Q: What does DFT (PBEsol) give for PdAuInSb (space group No. 156)?
A: The bulk modulus is 108 GPa.

Q: What does DFT (PBEsol) give for LiCoTe2 (space group No. 166)?
A: The bulk modulus is 45 GPa.

Task: estimate the r2SCAN meta-GGA result for CsLiS (space group No. 194).
Answer: bulk modulus 26 GPa

Q: What does PET-OMAD-S (machine-learned potential) give for w-BN (space group P63mc)?
A: The bulk modulus is 366 GPa.
Measurements on it find a bulk modulus of 410 GPa (wurtzite).

Task: estimate the DFT (PBE) result for Ta (space group Im-3m).
Answer: bulk modulus 197 GPa
In experiments on it, the bulk modulus is 192 GPa (bcc, Vinet fit, Ar pressure medium, high-pressure XRD).

Task: estimate the PET-OMAD-S (machine-learned potential) result for wurtzite MgO (space group P63mc).
Answer: bulk modulus 115 GPa
When MgO (periclase, Fm-3m) is measured, the bulk modulus is 162.8 GPa (298 K, adiabatic, Voigt-Reuss-Hill average).

Q: What does DFT (PBEsol) give for rock-salt SnTe (space group Fm-3m) (at 1.5 GPa)?
A: The bulk modulus is 54 GPa.
When SnTe (cubic, Fm-3m) at ambient pressure is measured, the bulk modulus is 45.7 GPa (single crystal, 80 K, from single-crystal elastic constants).

Task: estimate the r2SCAN meta-GGA result for ScRu2Si (space group No. 225).
Answer: bulk modulus 212 GPa

Task: estimate the DFT (PBE) result for Y2Cu9Al8 (space group No. 166).
Answer: bulk modulus 108 GPa

Q: What does r2SCAN meta-GGA give for U2NiC2 (space group No. 139) (spin-restricted)?
A: The bulk modulus is 175 GPa.

Task: estimate the r2SCAN meta-GGA result for NiAs-type VP (space group P63/mmc).
Answer: bulk modulus 123 GPa

Q: What does r2SCAN meta-GGA give for Re3N (space group P-6m2)?
A: The bulk modulus is 417 GPa.
Experimentally, it has a bulk modulus of 395 GPa (hexagonal, powder, experimental bulk modulus from cited work).